Simulation summary

r2SCAN gives La2Pt4AgSi3 (P-4m2) a n(La 5d) per atom summed over filled states of 2.1, a barycentre of the filled part of the La 5d band referenced to the Fermi energy of -2.96 eV, a n(La 4f) per atom summed over filled states of 0.2, a barycentre of the filled part of the La 4f band referenced to the Fermi energy of -2.32 eV, a n(Pt 5d) per atom summed over filled states of 9.0 and a barycentre of the filled part of the Pt 5d band referenced to the Fermi energy of -3.88 eV.
r2SCANh predicts that cubic titanium tetrabromide has a lattice parameter a of 11.488 Å. In the lab, TiBr4 (Pa-3) shows a = 11.258 Å (diffraction).
r2SCAN+rVV10 gives LaY3As4 (Cmmm) an elastic modulus c11 of 148 GPa, an elastic modulus c12 of 26.2 GPa, an elastic modulus c13 of 66.0 GPa, an elastic modulus c22 of 189 GPa, an elastic modulus c23 of 26.0 GPa and an elastic modulus c33 of 147 GPa.
r2SCAN+rVV10 predicts that Nb3SI3Cl4 (P3m1) has an E_hull of 34 meV/atom, an atomization energy per atom of 4.25 eV atom⁻¹, a density of 4.81 g/cm³ and a heat of formation with spin-orbit effects included of -1.241 eV atom⁻¹.
SevenNet-l3i5 (machine-learned potential) predicts that Y2Rh2Co (Immm) (15 GPa) has a volume of 17.6 Å³/atom.
r2SCAN+rVV10 shifted to the HSE06 gap gives Sr2H2IBr (P4mm) an absorption threshold for vertical transitions at α = 1 μm⁻¹ of 5.28 eV, a calculated offset of the absorption onset above the band gap of 0.83 eV, an absorption threshold for vertical transitions at α = 10 μm⁻¹ of 5.46 eV, a direct absorption coefficient at 589 nm of 0.00 per μm and a limiting efficiency of a 0.5-micrometre-thick solar cell based on the direct absorption spectrum of 0.0 %.
r2SCAN+rVV10 gives the interface between In(101) and Ni2Si(100) a work of interfacial separation per unit area of 2.15 J m-2, a work of adhesion (capped at twice the metal surface energy) of 1.03 J m-2, a contact angle θ of 0 degrees and an interlayer distance at the interface of 1.73 Å.
HSE06 with spin–orbit coupling gives electrons in CdAs2 (I4122) a largest ratio of power factor to scattering time at room temperature with a thermopower of at least 100 μV/K in magnitude of 4.6 ×10¹⁰ W/(m K² s).
r2SCAN+rVV10 shifted to the HSE06 gap predicts that MgSc2I6 (C2/m) has a calculated offset of the absorption onset above the band gap of 0.03 eV, an absorption threshold for vertical transitions at α = 10 μm⁻¹ of 0.53 eV, a direct absorption coefficient at 589 nm of 19 per μm and a limiting efficiency of a 0.5-micrometre-thick solar cell based on the direct absorption spectrum of 10.8 %.
r2SCAN with HSE06 band edges predicts that antisite zirconium on the tungsten sublattice (ZrW) in Fr2ZrW3O12 (C2) (direct coordinates 0.25 0.73 0.98, Wyckoff symbol 4c) has an unpaired-spin count for q = +1 of 1, an unpaired-spin count for q = 0 of 0.00 and an unpaired-spin count for q = -2 of 0.00.
r2SCAN predicts that MgInO2 (Cmmm) has a ΔEf of -2.17 eV atom⁻¹.
r2SCAN gives Ba2Si3O8 (dibarium trisilicate) (P2_1/c) an E_hull of 0.0 meV/atom, an atomization energy per atom of 6.34 eV atom⁻¹ and a density of 3.95 g/cm³. In experiments on it, the density is 3.93 g/cm³.
r2SCAN predicts that Co2ZnGa (P4/mmm) has a density of 8.91 g/cm³.
r2SCAN with HSE06 band edges gives a magnesium atom occupying a gallium lattice site (MgGa) in RbGaCr2O8 (C2/m) a ZPL of the conduction-band-to-defect transition (initial charge state 0) of 2.68 eV, a lattice relaxation energy for electron capture by the 0 charge state of 0.66 eV, a ⟨ħω⟩ (e⁻ capture, initial q = 0) of 65 meV, a Huang–Rhys factor (lower bound) for electron capture in the 0 charge state of 10.2, a classical electron capture barrier ΔEb (initial charge 0) of 1.55 eV and an emission peak energy for radiative electron capture in charge state 0 of 2.03 eV.
r2SCAN gives ZnGe(SO4)3 (R3c) (remark: signs depend on the cell's orientation) a linear electrooptic coefficient r33 (electronic only) of -0.43 pm/V, a linear electrooptic coefficient r22 (electronic only) of -0.47 pm/V, a linear electrooptic coefficient r13 (electronic only) of -0.02 pm/V and a linear electrooptic coefficient r51 (electronic only) of -0.02 pm/V.
r2SCAN gives V3Ru2Rh (P4/mmm) a density of states at the Fermi level of 1.08 per eV per atom.